Calculated properties

When IrNiFe (Imm2) is calculated with r²SCAN, the Fe 3d PDOS at E_F (states/eV/Fe atom) is 0.54, the Ni 3d PDOS at E_F (states/eV/Ni atom) is 1.10 and the Ir 5d PDOS at E_F (states/eV/Ir atom) is 0.91.
We ran r²SCAN on SrTl2O4 (Pnma) and found that its single-crystal elastic constant C44 is 41.4 GPa, its single-crystal elastic constant C55 is 46.3 GPa and its single-crystal elastic constant C66 is 40.2 GPa.
We ran HSE on C10H14 (P2_1/c) and found that its calculated bandgap is 4.88 eV.
When ordered BaSe0.25S0.75 (P2/m) is calculated with r2SCAN+rVV10, the maximum phonon frequency is 262 cm⁻¹, the highest LO phonon frequency at Γ is 262 cm⁻¹, the mean phonon frequency is 126 cm⁻¹, the θ_D (from mean phonon frequency) is 242 K, the maximum phonon gap width Δω_max is 0 cm⁻¹ and the E_ZPE is 23.5 meV atom⁻¹.
When CdAg2IBr3 (P1) is calculated with r2SCAN+rVV10, the effective electron mass at 15° to the c direction is 0.26 mₑ and the electron effective mass perpendicular to that direction is 0.29 mₑ.
When CeAg2In (Fm-3m) is calculated with GGA-PBEsol, the volume is 21.4 Å^3/atom. Measurements on CeAg2In (Fm-3m) find a volume of 22.45 Å³/atom (diffraction).
We ran r2SCAN+rVV10 with HSE06 band edges on a sulfur dopant on an oxygen site in C4H4CaO6 (C2/c) (site 8f at 0.1 0.46 0.8) and found that its ZPL (e⁻ capture at q = +1) is 5.15 eV, its reorganization energy for electron capture by the q = +1 defect is 1.07 eV, its average phonon energy for electron capture in charge state +1 is 114 meV, its classical electron capture barrier ΔE_b (initial charge +1) is 3.90 eV, its peak emission energy E_em for electron capture at charge +1 (if radiative) is 4.08 eV and its emission linewidth at 300 K for electron capture by the +1 charge state is 0.83 eV.
When C24H30Cl2N2O6 (P-1) is calculated with r2SCAN+rVV10, the electron effective mass in a direction tilted 4 degrees from the a axis is 1.8 mₑ, the electron effective mass m_e* at 5° to [1−1−1] is 10 mₑ and the conduction-band effective mass 25° off the ac-plane normal is 28 mₑ.
We ran r²SCAN on GaAg3Ba4 (Pmm2) and found that its single-crystal elastic constant C44 is 12.9 GPa, its single-crystal elastic constant C55 is 9.9 GPa and its single-crystal elastic constant C66 is 10.0 GPa.
When MgAgZn4Al6 (C2/m) is calculated with vdW-DF2, the average DOS within approximately ±0.4 eV of the Fermi level is 0.361 states/eV per atom.
We ran r²SCAN on ordered Ba0.5Ca1.5Au (C2/m) and found that its Ba 5p electron count per atom (filled states) is 6.0, its normalized first moment of the occupied Ba 5p projected density of states about E_F is -14.27 eV, its Au 5d electron count per atom (filled states) is 9.8 and its normalized first moment of the occupied Au 5d projected density of states about E_F is -4.80 eV.
We ran HSE on a strontium dopant on a silver site in AlAgTeSe (I2_12_12_1) and found that its charge-state transition level (0/+) referenced to the VBM is 2.04 eV and its charge-state transition level (0/+) under the CBM is 0.03 eV.
When Fm-3m Ag(100) on P21/c Bi2O3(010) is calculated with r2SCAN+rVV10 with HSE06 band edges (remark: this method failed a lab check: a barrier's change between two metals on one substrate), the hole Schottky barrier is 2.19 eV.
When Ag2PuO4 (P2/m) is calculated with r²SCAN, the valence-band hole effective mass at an angle of 20° to the reciprocal axis a* is 1.1 mₑ, the b-axis hole effective mass is 1.8 mₑ and the hole effective mass at 20 degrees from the crystallographic c direction is 1.8 mₑ.
We ran r²SCAN on ZnTiN2 (P3m1) and found that its electron Fröhlich coupling constant is 1.96, its polaron binding energy for electrons is 121 meV, its effective mass of the electron polaron is 2.9 mₑ, its Fröhlich polaron coupling constant for holes is 1.03, its polaron binding energy for holes is 61 meV and its polaron mass for holes is 0.62 mₑ.
We ran r2SCAN+rVV10 on Rb4LiI5 (R-3m) and found that its electron band mass is 0.34 mₑ.
We ran r2SCAN+rVV10 on glassy 50Al2O3–50B2O3 (mol%) (remark: a learned potential made the glass) and found that its dens. is 2.55 g/cm³.
When Mg3MnAu4 (P4/mmm) is calculated with r²SCAN, the saturation magnetization is 0.37 T and the degree of spin polarisation at the Fermi energy is -12 %.
We ran GGA-PBEsol on Ga2Ru3B2 (Cmmm) and found that its volume is 11.2 Å^3/atom.
When WLaO4 (Cmmm) is calculated with HSE, the volume is 14.3 Å^3/atom.
We ran r²SCAN on IrSc3O6 (R-3) and found that its Ir–O nearest-neighbor distance is 2.05 Å and its Sc–O nearest-neighbor distance is 2.06 Å.
When Zr4S2Se5Te (P3m1) is calculated with rev-vdW-DF2, the average DOS within approximately ±0.4 eV of the Fermi level is 0.215 states/eV per atom.
We ran r²SCAN on V6MoRu5 (Cmmm) and found that its V–Mo nearest-neighbor distance is 2.58 Å and its V–Ru nearest-neighbor distance is 2.59 Å.
We ran r²SCAN on ScPd4Ga (C2/m) and found that its density of states at the Fermi energy is 0.34 per eV per atom.
We ran r2SCAN+rVV10 on Np2LiK3S6 (C2/m) and found that its Np–S nearest-neighbor distance is 2.71 Å, its Li–S nearest-neighbor distance is 2.81 Å and its K–S nearest-neighbor distance is 3.11 Å.
When SnO2(110) on TeO2(101) is calculated with r2SCAN+rVV10 with HSE06 band edges, the VBO (SnO2 relative to TeO2) is -1.10 eV and the CBO (SnO2 relative to TeO2) is -2.37 eV.
We ran r2SCAN + spin-orbit coupling on electron transport in Ba4P2O (Cmce) and found that its peak thermoelectric power factor per relaxation time at 900 K for a thermopower magnitude of 100 μV/K or more is 16 ×10¹⁰ W/(m K² s).
When BiIn2La (P4/mmm) is calculated with Meep, on r2SCAN+rVV10, the WGP ER (λ = 193 nm) is 10.0 dB and the optical transmission through the wire-grid polarizer (WGP) at 193 nm is 28 %.
We ran r2SCAN+U on RuCuCa2O6 (C2) and found that its Cu 3d electron count per atom (filled states) is 9.0, its normalized first moment of the occupied Cu 3d projected density of states about E_F is -4.79 eV, its Ru 4d electron count per atom (filled states) is 5.5, its normalized first moment of the occupied Ru 4d projected density of states about E_F is -4.65 eV, its O 2p electron count per atom (filled states) is 5.1 and its normalized first moment of the occupied O 2p projected density of states about E_F is -2.99 eV.
When SnFe5 (Cmmm) is calculated with r²SCAN, the hyperbolic window width is 0.00 eV and the mean ε2 over 800–2500 nm (interband only, no Drude term) is 26.
We ran r2SCAN+rVV10 on BaSbP (P2_1/m) and found that its real part of the dielectric function at 633 nm is -3.9 and its imaginary dielectric function ε_2(633 nm) is 12.
When InBiO2F2 (P2_1/c) is calculated with HSE, the net magnetic moment μ is 0.00 μB per atom.